Calculated properties

Formula	Space group	Case	lab value	Method	Remark	Result
BaCr5Se8	C2/m	-	-	DFT (PBE)	-	density 5.79 g/cm³; energy above competing phases 25 meV/atom; cohesive energy 3.82 eV/atom; states at Fermi level 0.54 per eV per atom
YNiC	P42/mmc	-	-	r²SCAN, quasi-harmonic to first order	-	mean linear thermal expansion at 300 K by r2SCAN 6.2 10⁻⁶/K; mean linear thermal expansion from 300 to 1000 K by r2SCAN 7.3 10⁻⁶/K; mean Grüneisen parameter at 300 K by r2SCAN 1.15; thermal pressure coefficient at 300 K by r2SCAN 2.55 MPa/K
rocksalt CNb	Fm-3m	-	bulk modulus = 300 GPa (ultrasonic)	PET-OMAD, Reuss's bound at 300 K, on a structure that the potential relaxed and DFT didn't	-	Reuss bulk modulus at 300 K by a learned potential 261.7 GPa
SrSiN2	P21/c	(010) surface, 3.6 Å film	-	HSE06@PBE	-	surface ionization energy 4.04 eV
Mn4NNa4P3	Pmmn	-	-	DFT (r2SCAN)	-	net moment 0.00 μB/atom
LaTa2O5N	P4/mmm	-	-	DFT (r2SCAN)	without LO-TO splitting	top optical phonon 913 cm-1
Be6As3P	P42/nmc	-	-	diffusion Monte Carlo on cohesion (with LDA's fixed nodes)	-	cohesive energy by diffusion Monte Carlo 3.41 eV per atom
Ru3Sc2Tc	P6_3/mmc	-	-	DFT (r2SCAN)	-	density 8.35 g/cm³; cohesive energy 5.92 eV/atom; states at Fermi level 0.987 per eV per atom
F6GdK3	P-3m1	-	-	r²SCAN+rVV10	the magnetic order is undecided	largest atomic moment 6.83 μB; magnetisation 0.48 T; lead of parallel spins over the best other order 0.0 meV per magnetic atom
Mo3Ta	Pm-3m	-	-	DFT (r2SCAN)	-	lowest optical phonon at the zone centre (negative if imaginary) 102.7 cm⁻¹
CuHgIS	Pna2_1	-	-	DFT (r2SCAN)	-	net moment 0.00 μB/atom
Se4SrY2	P2/m	-	-	hybrid DFT (HSE06)	-	calculated least direct gap 2.05 eV
ClHO2Th	P3m1	-	-	hybrid DFT (HSE06)	-	volume 17.4 Å³/atom
NbTa2CN2	P-6m2	on the lattice of NbW2CN2	-	DFT (PBEsol)	-	resistivity times mean free path, ρλ (along c) 32.52 10⁻¹⁶ Ω m²
Al5AsO9	P-3	-	-	the Bethe-Salpeter equation (on r²SCAN's bands)	-	total oscillator strength of the first bright exciton 1.60 per nm³; height of the lowest singlet exciton above the lowest triplet 1052.1 meV; best-polarised oscillator strength of the first bright exciton 2.4 per nm³; binding energy of the lowest singlet exciton by the Bethe-Salpeter equation 1.259 eV; height of the first bright exciton above the lowest singlet 0.000 meV; separation of the lowest singlet from the first that isn't dark 0.000 meV
rocksalt SrTe	Fm-3m	-	-	DFT-LDA	-	volume 35.0 Å³/atom
BaCoO2	P3_121	-	-	DFT (r2SCAN)	-	largest atomic moment 2.22 μB; magnetisation 0.00 T
F5LiPd2	I4_1/amd	-	-	DFT (r2SCAN)	-	largest altermagnetic splitting 0.27 eV; mean altermagnetic splitting 0.056 eV; lead of the best altermagnetic order over the best other 12.8 meV per magnetic atom
PbCl2-type S2Th	Pnma	-	-	r²SCAN+rVV10	-	frequency of the strongest Raman line 215 cm⁻¹; scattering efficiency of the strongest Raman line above 50 cm⁻¹ 261.2 10⁻⁹ per cm and steradian; scattering efficiency of all the Raman lines above 50 cm⁻¹, longitudinal ones aside 1168.9 10⁻⁹ per cm and steradian; share of the strongest Raman line in the area of all above 50 cm⁻¹, longitudinal ones aside 22 %; highest vibration at Γ, without the longitudinal shift 338 cm⁻¹
L12 NbZn3	-	-	-	DFT (PBEsol)	-	elastic constant C44 100.5 GPa; Poisson's ratio (Hill average) 0.257; longitudinal speed of sound in a polycrystal 5.485 km/s; transverse speed of sound in a polycrystal 3.139 km/s; elastic Debye temperature 424.6 K
Na2O3Si	Cmc2_1	-	formation enthalpy = -363 kcal/mol (298 K)	PBE0	-	energy of formation -2.44 eV/atom
zincblende BP	-	(110) face, 6.4 Å slab	BP (F-43m): smallest direct gap = 4.25 eV (film, photo- and electroreflectance)	hybrid DFT (HSE06)	-	calculated smallest direct gap 2.344 eV
Hg6Si2Sm7	Cmmm	-	-	DFT (r2SCAN)	-	energy of formation -0.62 eV/atom
Pt	-	-	volume = 15.09 Å³/atom (diffraction)	DFT (PBE)	-	volume 15.6 Å³/atom